Calculations on NaNpTe2O8 (P-1) with DFT (r2SCAN) yield a mean atomic volume of 16 Å³ per atom.
With PET-OMat-S (machine-learned potential), we obtain for Fe3Ni2 (P-3m1) a mean atomic volume of 13 Å³ per atom.
With SevenNet-0 (machine-learned potential), we obtain for CoPt4 (I4/m) a mean atomic volume of 15 Å³ per atom.
With vdW-DF, we obtain for nickel trialuminide (Pmmm) (+1.6% equibiaxial strain in (001)) a mean atomic volume of 15 Å³ per atom.
With SevenNet-0 (machine-learned potential), we obtain for MoPd2 (I4/mmm) a mean atomic volume of 15 Å³ per atom.
With r2SCAN+D3(BJ)-ATM, we obtain for C6H6N2OS2 (P21) (under an applied pressure of 1 GPa) a mean atomic volume of 11 Å³ per atom. Measurements on C6H6N2OS2 (P21) at ambient pressure find a volume of 11.79 Å³/atom (203 K, diffraction).
With r2SCAN0, we obtain for zinc manganite (I41/amd) a mean atomic volume of 11 Å³ per atom. Experiment gives ZnMn2O4 (I41/amd) a volume of 10.80 Å³/atom (diffraction).
With DFT (PBEsol), we obtain for Hg3SSeTe (Imm2) a mean atomic volume of 29 Å³ per atom.
Calculations on D024 TiPt3 (P63/mmc) with MEAM (force field) yield a mean atomic volume of 15 Å³ per atom. When TiPt3 (P-3m1) is measured, the volume is 14.61 Å³/atom (diffraction).
Calculations on LiCu3 (Pm-3m) with DFT (PBEsol) yield a mean atomic volume of 11 Å³ per atom.
With DFT (r2SCAN), we obtain for SrAuAl3 (I4mm) a mean atomic volume of 21 Å³ per atom.
With optB88-vdW, we obtain for cesium tetrafluoroaluminate (P4/mmm) a mean atomic volume of 15 Å³ per atom. In the lab, CsAlF4 (P-62m) shows a volume of 16.12 Å³/atom (diffraction).
With DFT (r2SCAN), we obtain for YbRu2Ge2 (I4/mmm) a mean atomic volume of 18 Å³ per atom.
With DFT (r2SCAN), we obtain for VPt3 (Pm-3m) a mean atomic volume of 15 Å³ per atom. In experiments on it, the volume is 14.59 Å³/atom (diffraction).
With DFT (PBEsol), we obtain for Y4In3GaO12 (P-1) a mean atomic volume of 12 Å³ per atom.
With DFT (r2SCAN), we obtain for Mn3FeIr12 (P4/mmm) a mean atomic volume of 14 Å³ per atom.
With r2SCAN+U+rVV10, we obtain for W3Mo2O15 (R3c) a mean atomic volume of 13 Å³ per atom.
With DFT (r2SCAN), we obtain for Sc5Au3 (P63/mcm) a mean atomic volume of 21 Å³ per atom.
Calculations on Pt3SSe5 (P31m) (uniaxial strain ε = +0.5% along [11-20]) with vdW-DF3-opt1 yield a mean atomic volume of 20 Å³ per atom.
With r2SCAN+rVV10, we obtain for Ag16Hg8Sn7WSe8S24 (Cm) a mean atomic volume of 25 Å³ per atom.
Calculations on SrPd2Sn (C2/m) with PET-MAD-S 1.6 (machine-learned potential) yield a mean atomic volume of 24 Å³ per atom.
With DFT (LDA), we obtain for TiZnGa2 (C2/m) a mean atomic volume of 14 Å³ per atom.
With DFT (r2SCAN), we obtain for Zr3AlN (Cmcm) a mean atomic volume of 17 Å³ per atom.
Calculations on C18H15Cl6NO5 (P1) with r2SCAN+rVV10 yield a mean atomic volume of 11 Å³ per atom. Experimentally, C18H15Cl6NO5 (P1) has a volume of 11.86 Å³/atom (298 K, diffraction).